* Zn0.5625Cd0.4375Se/Zn0.1875Cd0.1875Mg0.625Se on InP(001): HSE06 with spin–orbit coupling electron barrier from the first layer into the second 0.498 eV, hole barrier from the first layer into the second 0.512 eV, calculated first layer's gap 1.78 eV, calculated second layer's gap 2.79 eV
* Rb2CuICl3 (Aea2): r2SCAN+rVV10 nearest neighbours (Cu–Cl) 2.26 Å, nearest neighbours (Cu–I) 2.75 Å, nearest neighbours (Rb–Cl) 3.29 Å
* TaRu₃ (R-3m): r2SCAN shear modulus 113 GPa, Young's modulus 302 GPa, Poisson ratio 0.33, density 13.8 g/cm³, hydrostatic bulk modulus 297 GPa, universal anisotropy index 0.29
* Cu₃Sn(100) (Pmmn)/InGaZnO₄(11-20) (R3m): r2SCAN+rVV10 (remark: this method failed a lab check: work of separation) work of separation 0.90 J/m²
* SrRh₂Sb₂ (I4/mmm): r2SCAN field gradient Vzz (Sb) 16.1 ×10²¹ V/m², field gradient's asymmetry (Sb) 0.00, quadrupole coupling size (Sb) 212 MHz, highest NQR line (Sb) 63.5 MHz
* Rb2GeS3 (C2/m), temperature: 300: r2SCAN lattice thermal conductivity in its best direction at 300 K by the Boltzmann equation in r2SCAN 0.65 W/(m K), mean lattice thermal conductivity with one isotope of each element at 300 K by the Boltzmann equation in r2SCAN 0.55 W/(m K), share of the heat-carrying phonons' scattering that is by four-phonon collisions at 300 K by the Boltzmann equation in r2SCAN 27.0 %, free path beyond which half of the heat is carried at 300 K by the Boltzmann equation in r2SCAN 6.3 nm, lattice thermal conductivity along a at 300 K by the Boltzmann equation in r2SCAN 0.50 W/(m K), lattice thermal conductivity along b at 300 K by the Boltzmann equation in r2SCAN 0.65 W/(m K)
* zinc blende boron nitride, pair made of a substitutional O impurity at the N site and a substitutional Mg impurity at the B site: r2SCAN binding energy (positive if they attract) (Mg_B(-1) + O_N(+1) → Mg_B–O_N(0)) 1.88 eV
* Cs₂CuF₄ (Cmce): r2SCAN shifted to the HSE06 gap onset of direct absorption at 1 per μm 5.33 eV, calculated onset above band gap 0.21 eV, onset of direct absorption at 10 per μm 5.33 eV, direct absorption at 589 nm 0.00 per μm, efficiency of an ideal solar cell 0.5 μm thick by direct absorption 0.0 %
* MgMn₂(PO₄)₂ (P-1): r2SCAN+U electrons per atom (filled shells, Mn 3d) 5.2, band centre from the valence band top (filled shells, Mn 3d) -2.26 eV, electrons per atom (filled shells, P 3p) 1.0, band centre from the valence band top (filled shells, P 3p) -6.25 eV, electrons per atom (filled shells, O 2p) 5.1, band centre from the valence band top (filled shells, O 2p) -4.00 eV
* ScPdGa (Pnma): r2SCAN plasma energy 4.7 eV, root mean square Fermi speed 0.56 ×10⁶ m/s, coupling weighted logarithmic mean phonon energy 8.2 meV, coupling weighted root mean square phonon energy 13 meV, lambda times mean square phonon energy 110 meV², phonon energy below which half of lambda lies 7.5 meV
* SrYCuTe₂Se (Cmcm), at a temperature of 300 K: r2SCAN+rVV10 lattice thermal conductivity within one 100 nm grain (a) 2.0 W/(m K), lattice thermal conductivity within one 100 nm grain (b) 0.97 W/(m K), lattice thermal conductivity within one 100 nm grain (c) 1.4 W/(m K)
* Zr₂NiPt (Amm2): r2SCAN shear modulus 50.0 GPa, Young's modulus 136 GPa, Poisson ratio 0.36, density 10.1 g/cm³, hydrostatic bulk modulus 163 GPa, universal anisotropy index 1.7
* NaTl₃MnCl₆ (R-3c): r2SCAN+U+rVV10 hole mass (in the ab plane) 2.8 m_e, hole mass (along c) 8.1 m_e
* NiPt₅Se₁₂ (C2/m): r2SCAN+rVV10 states at the Fermi level 0.11 per eV per atom
* KBeAs (P-6m2): PBEsol (remark: without LO-TO splitting) highest zone-center phonon 547 cm-1
* Ag₃Bi₃TiSe₈ (R-3m): r2SCAN+rVV10 bulk modulus 58 GPa
* YAsO3 (R-3): r2SCAN+rVV10 calculated layer band gap 5.13 eV, calculated layer least direct gap 5.24 eV
* Zn3WN4 (Pbca): HSE06 calculated band gap 3.66 eV [lab value: Zn3WN4 (Pmn21): band gap 4.0 eV (powder, diffuse reflectance)]
* Fm-3m CaS(100) on Pm-3m PbTiO3(100): r2SCAN+rVV10 work of separation 1.71 J/m², shortest distance across 2.44 Å, interface dipole 0.314 eV
* reidite (ZrSiO4) (I41/a), at 5 GPa: PBEsol (remark: without LO-TO splitting) highest zone-center phonon 891 cm-1 [lab value: ZrSiO4 (I41/a) at ambient pressure: highest zone-centre phonon 887 cm⁻¹ (298 K, Raman)]
* TiAgZn6 (P4/mmm): r2SCAN site moments (Ti) 0.21 μB
* Co₄Ir₅ (Immm), Cu at infinite dilution: r2SCAN heat of solution of Cu 0.25 eV, heat of solution of Cu at saturation 0.25 eV, change of volume by one atom of Cu 1.2 Å³, excess of the heat at saturation over that from the element 0.00 eV
* SrCmAtO₆ (P-31c): r2SCAN formation energy -1.81 eV/atom
* MgZrNiCu (F-43m): r2SCAN (remark: metallic, and in good metals electrons carry most of the heat) bulk over shear modulus 2.53, longitudinal sound speed 5.33 km/s, transverse sound speed 2.71 km/s, mean sound speed 3.04 km/s, Debye temperature 363 K, minimum lattice thermal conductivity 0.96 W/(m K)